Simulation summary

r²SCAN+rVV10 gives monoclinic Cl4 Cs1 K1 Rb2 (space group P2/m) an electrons per atom (filled shells, Cs 5p) of 6.0, a band centre from the valence band top (filled shells, Cs 5p) of -5.67 eV, an electrons per atom (filled shells, Rb 4p) of 6.0, a band centre from the valence band top (filled shells, Rb 4p) of -8.25 eV, an electrons per atom (filled shells, K 3p) of 6.0 and a band centre from the valence band top (filled shells, K 3p) of -11.15 eV.
r²SCAN+rVV10 predicts that amorphous In0.92Mg0.08Ox (remark: a learned potential made the glass) has a harmonic heat capacity (500 K) of 0.428 J/(g K) and a harmonic heat capacity (600 K) of 0.440 J/(g K).
GGA-PBEsol gives Y3NiLi2Al3 (space group P-62m) a formation energy of -0.3 eV per atom.
MACE-MPA-0 (machine-learned potential) gives LaNiIn2Si (space group Imm2) a lowest optical phonon at the zone centre (negative if imaginary) of -27.38 cm⁻¹.
r²SCAN predicts that tetragonal Nb1 O1 Sc1 Zr2 (space group P4/mmm) has a plasma frequency of 4.46 eV, a rms Fermi velocity of 4.63 ×10⁵ m/s, a resistivity times mean free path of 12.0 ×10⁻¹⁶ Ω m², a lowest plasma frequency of 4.39 eV, a highest plasma frequency of 4.59 eV and a resistivity times mean free path along best axis of 12.0 ×10⁻¹⁶ Ω m².
r²SCAN+U predicts that tetragonal Np2 O7 Rb2 Sr1 (space group I4/mmm) has a formation energy of -2.9 eV per atom.
r²SCAN predicts that orthorhombic Al2 N3 Na1 Zn1 (space group Pmn21) has a formation energy of -0.9 eV per atom.
r²SCAN+rVV10 predicts that orthorhombic Cd4 S1 Se3 (space group Pmn21) has a bulk over shear modulus of 3.88, a longitudinal sound speed of 3.73 km/s, a transverse sound speed of 1.63 km/s, a mean sound speed of 1.84 km/s, a Debye temperature of 182 K and a minimum lattice thermal conductivity of 0.43 W/(m K).
r²SCAN+U predicts that Li3MnRuO6 (space group C2) has a field gradient Vzz (Mn) of 0.72 ×10²¹ V/m², a field gradient's asymmetry (Mn) of 0.12, a quadrupole coupling size (Mn) of 5.78 MHz, a highest NQR line (Mn) of 1.73 MHz, a field gradient Vzz (Ru) of 3.44 ×10²¹ V/m² and a field gradient's asymmetry (Ru) of 0.40.
r²SCAN gives monoclinic La1 Rh1 Sn3 (space group P2/m) an electrons per atom (filled shells, Sn 5s) of 1.4, a band centre from the Fermi level (filled shells, Sn 5s) of -7.51 eV, an electrons per atom (filled shells, Sn 5p) of 2.6 and a band centre from the Fermi level (filled shells, Sn 5p) of -2.74 eV.
GGA-PBEsol gives trigonal Al1 Ga1 In1 P3 (space group P3m1) a lowest optical phonon at the zone centre (negative if imaginary) of 57.15 cm⁻¹.
GGA-PBEsol gives tetragonal Ag1 B1 Ge1 O4 (space group I-4) a median energy of the optical transitions of 9.548 eV.
r²SCAN+rVV10 predicts that I41/amd ZrSiO4(110) on P4/nmm ThOSe(001) has a work of separation of 0.238 J/m², a shortest distance across of 2.62 Å and an interface dipole of -0.0438 eV.
r²SCAN predicts that Ni4ZnSn (space group C2/m) has a reflectance (450 nm) of 44 %, a reflectance (550 nm) of 48 %, a reflectance (633 nm) of 57 % and a reflectance (650 nm) of 59 %.
r²SCAN with spin–orbit coupling gives monoclinic As1 Bi2 H1 O6 (space group Cm) a valence spin splitting of 14 meV, a valence spin splitting coefficient α of 0.29 eV Å, a conduction spin splitting of 37 meV and a conduction spin splitting coefficient α of 0.61 eV Å.
HSE gives MnCo2Ge (space group Fm-3m) (at 7.5 GPa) a volume of 11 Å³ per atom.
r²SCAN+U gives SrCrSn2F8 (space group Pmmm) a field gradient Vzz (Sr) of -6.21 ×10²¹ V/m², a field gradient's asymmetry (Sr) of 0.37, a quadrupole coupling size (Sr) of 45.8 MHz, a highest NQR line (Sr) of 7.55 MHz, a field gradient Vzz (Cr) of -6.08 ×10²¹ V/m² and a field gradient's asymmetry (Cr) of 0.54.
r²SCAN+U gives orthorhombic In1 O4 W1 (space group Cmmm) a rms displacement at 298 K (O, a) of 0.076 Å, a rms displacement at 298 K (O, b) of 0.082 Å and a rms displacement at 298 K (O, c) of 0.067 Å.
r²SCAN with spin–orbit coupling gives n-type carriers in monoclinic Nb2 Pd1 S4 Se2 (space group C2/m) (remark: The undoped crystal's own electrons and holes change the coefficient by 10 μV/K or more up to 10²¹ per cm³ at 300 K, up to 10²¹ at 600 K and up to 10²¹ at 900 K, and the second set's often at heavier doping and lower temperature too. Those values hang on the overlap, and on giving electrons and holes the same relaxation time. r2SCAN can close a real gap) a Seebeck coefficient at 900 K (doping 1e+18 per cm³) of -17 μV/K, a Seebeck coefficient at 900 K (doping 1e+19 per cm³) of -17 μV/K, a Seebeck coefficient at 900 K (doping 1e+20 per cm³) of -16 μV/K and a Seebeck coefficient at 900 K (doping 1e+21 per cm³) of -8 μV/K.
r²SCAN predicts that AgAlSnSe4 (space group Imma) has an elastic constant (C44) of 36.3 GPa, an elastic constant (C55) of 34.6 GPa and an elastic constant (C66) of 11.5 GPa.
HSE gives tetragonal Hg4 S1 Te3 (space group P-4m2) a volume of 33 Å³ per atom.
N12 gives CsPbBr3 (space group Cmcm) (-2% uniaxial strain along [100]) a volume of 39 Å³ per atom. Experiment gives unstrained CsPbBr3 (Pnma) a volume of 39.83 Å³/atom (diffraction).
r²SCAN with spin–orbit coupling predicts that monoclinic Ba1 Se1 Te1 (space group C2) has a valence spin splitting of 20 meV, a conduction spin splitting of 11 meV and a conduction spin splitting coefficient α of 0.44 eV Å.
r²SCAN gives rhombohedral Ba3 Gd4 O9 (space group R32) an energy above hull of 33 meV/atom, a cohesive energy of 6.34 eV/atom and a density of 6.94 g/cm³.
r²SCAN, against HSE06's band edges gives substitutional Co on the Ga site in tetragonal Cu1 Ga1 Te4 Zn2 (space group I-42m) a defect's acceptor level, above the valence-band top of 0.17 eV and a defect's deepest level, from the nearer band edge of 0.17 eV.
r²SCAN gives Ni5Pt6Sn (space group Immm) a mean Bader basin volume (Ni) of 10.1 Å³, a mean Bader basin volume (Pt) of 17.0 Å³ and a mean Bader basin volume (Sn) of 13.4 Å³.
r²SCAN predicts that rhombohedral Cd1 Mg1 S2 (space group R-3m) has a rms displacement at 298 K (Mg, c) of 0.101 Å, a rms displacement at 298 K (Mg, perpendicular to c) of 0.101 Å, a rms displacement at 298 K (Cd, c) of 0.098 Å, a rms displacement at 298 K (Cd, perpendicular to c) of 0.099 Å, a rms displacement at 298 K (S, c) of 0.091 Å and a rms displacement at 298 K (S, perpendicular to c) of 0.091 Å.
r²SCAN predicts that orthorhombic Ba2 Ge1 Sn3 (space group Pmm2) has a states at Fermi level with spin-orbit coupling of 0.44 per eV per atom.
r²SCAN predicts that tetragonal Ni9 S2 Sn2 (space group I-4m2) (remark: metallic, and in good metals electrons carry most of the heat) has a bulk over shear modulus of 2.53, a longitudinal sound speed of 5.52 km/s, a transverse sound speed of 2.81 km/s, a mean sound speed of 3.15 km/s, a Debye temperature of 399 K and a minimum lattice thermal conductivity of 1.1 W/(m K).
PBEsol, with HSE06's band energies gives wurtzite beryllium telluride (space group P63mc) an acoustic phonons' share of the holes' resistance, to the nearest 5% of 20 %, a momentum relaxation time of holes of 170 fs, a hole mobility along c, where the crystal is tetragonal, trigonal or hexagonal of 380 cm²/(V s), a hole mobility from full matrix elements, along the best axis of 950 cm²/(V s), a size of the Seebeck coefficient with 10¹⁸ holes per cm³, by that model of 320 μV/K and a holes' density-of-states mass on HSE06's bands of 0.38 mₑ.
OFR2 gives tetragonal Al1 Cu3 S4 (space group I-42m) (remark: doubtful: the average over energy may be far from the value at the Fermi level itself, and can even change the other way) a density of states within about 0.2 eV of the Fermi level of 0.712 states/eV per atom.
r²SCAN predicts that rhombohedral Co1 Fe1 N2 (space group R3m) has a states at the Fermi level of 0.52 per eV per atom.